Sc3CoIn3Sn2 (P-62m)
functional: r2SCAN
rigidity modulus: 43.8 GPa
Young's modulus E: 110 GPa
ν: 0.25
ρ_calc: 6.66 g cm⁻³
bulk modulus under hydrostatic loading: 74.6 GPa
universal anisotropy index A^U: 0.13

Ra2MgPuO6 (Fm-3m)
functional: r2SCAN+U
computed band-gap energy: 1.32 eV

Ba6SrPt (C2/m)
functional: r2SCAN
energy above the hull (EAH): 72 meV per atom
cohesive energy per atom: 2.69 eV/atom
ρ_calc: 3.86 g cm⁻³
formation enthalpy with spin-orbit coupling: -0.214 eV/atom

NiAu2Zn5 (I4/mmm)
functional: r2SCAN
width of the photon-energy range with hyperbolic dispersion: 0.00 eV
average interband contribution to Im(ε) in the 800–2500 nm range: 36

ordered Ba0.5Sr0.5Pd2 (F-43m)
functional: r2SCAN
rigidity modulus: 30.0 GPa
Young's modulus E: 80.5 GPa
ν: 0.34
ρ_calc: 8.64 g cm⁻³
bulk modulus under hydrostatic loading: 85.2 GPa
universal anisotropy index A^U: 0.38

Pb2Mn3O8 (C2/m)
functional: r2SCAN+U+rVV10
average partial charge on lead by Bader partitioning: 1.44 e
average partial charge on manganese by Bader partitioning: 2.00 e
average partial charge on oxygen by Bader partitioning: -1.11 e

Rb2FeBr5 (I4mm)
functional: HSE06
remark: not the ground state; doubtful: it includes the strain energy of another functional's geometry
E_form: -1.42 eV/atom

BiHfIrO6 (P-31c), for T = 600 K
functional: r2SCAN
median free path of the heat carriers: 6.2 nm
v_median of heat-carrying phonons: 2.0 km s⁻¹
median phonon lifetime (heat-carrying modes): 2.9 ps

copper oxyselenite-II
functional: r2SCAN+U
computed band-gap energy: 1.92 eV
measured: Cu2O(SeO3) (cubic chiral, P213): band gap 2.5 eV (single crystal, 15 K, spectroscopic ellipsometry)

HfMn4Ga (F-43m)
functional: r2SCAN
avg. Bader vol. (Hf): 14.5 Å^3
avg. Bader vol. (Mn): 13.7 Å^3
avg. Bader vol. (Ga): 16.8 Å^3

Ba4PdO6 (R-3c), at 600 K
functional: r2SCAN
frequency below which phonons contribute 50% of κ_L: 47 cm⁻¹
frequency below which phonons contribute 90% of κ_L: 183 cm⁻¹

CsNaTiO3 (Cmcm), electrons
functional: r2SCAN + spin-orbit coupling
maximum S²σ/τ at room temperature: 7.2 ×10¹⁰ W/(m K² s)
maximum S²σ/τ at 600 K: 15 ×10¹⁰ W/(m K² s)
maximum S²σ/τ at 900 K: 18 ×10¹⁰ W/(m K² s)

ScCuSi2 (Cmcm)
functional: r2SCAN
electric field gradient V_zz at Sc: 1.31 ×10²¹ V/m²
asymmetry parameter η of the Sc EFG tensor: 0.13
magnitude of the Sc quadrupole coupling constant: 6.95 MHz
frequency of the uppermost Sc NQR line: 1.49 MHz
electric field gradient V_zz at Cu: -1.06 ×10²¹ V/m²
asymmetry parameter η of the Cu EFG tensor: 0.94

TiMnIrGe (F-43m)
functional: HSE06
computed max. energy gap near E_F: 1.255 eV
computed HOMO-LUMO gap: 1.255 eV

Ba2CaCuMo2F14 (C2/c)
functional: r2SCAN+U
2p-projected electron count per F site in the occupied bands: 5.7
fluorine 2p band centre (filled states only, valence band top at zero): -4.32 eV

CdHgSTe (R3m), -1.2% biaxial strain in the (10-10) plane
functional: r2SCAN
minimum optical phonon frequency ω_min at the Γ point (imaginary modes negative): 12.74 cm⁻¹